DFT results

| Crystal | Space group | System | Functional | Average volume per atom [Å3/atom] | expt. |
|---|---|---|---|---|---|
| Zn4CaBa3Ge4 | C2/m | - | HSE | 27 | - |
| P-phase NaNbO3 | Pbcm | - | r²SCAN+D3 | 12 | volume = 11.88 Å³/atom (diffraction) |
| Ba2ScO3F | P4/nmm | -0.8% uniaxial strain along [001] | PET-OMat-S (machine-learned potential) | 17 | - |
| Zn6S5Se | Pmm2 | - | r²SCAN | 20 | - |
| AlInAu4 | P21/m | - | r²SCAN | 18 | - |
| Sn2CdO2BrCl | Cm | - | r²SCAN+rVV10 | 22 | - |
| USrBa2O6 | R-3 | - | r²SCAN | 17 | - |
| CuZn2ScO4 | P-3m1 | - | r²SCAN | 12 | - |
| SnHgAg2STe3 | Cm | - | optB86b-vdW | 31 | - |
| Al3Ga5N7As | P3m1 | - | rVV10 | 13 | - |
| TiN2O2F6 | P-3m1 | - | r²SCAN+rVV10 | 13 | - |
| Ca4SeS2Te | Pmmm | - | GGA-PBEsol | 25 | - |
| Hf2ScN3 | Immm | - | r²SCAN | 11 | - |
| AcCsTe4 | P4/nbm | - | r²SCAN+rVV10 | 41 | - |
| C5H9EuN2O8 | C2221 | - | r²SCAN+rVV10 | 11 | volume = 10.75 Å³/atom (296 K, diffraction) |
| Ca3STe2 | P-3m1 | - | optB88-vdW | 29 | - |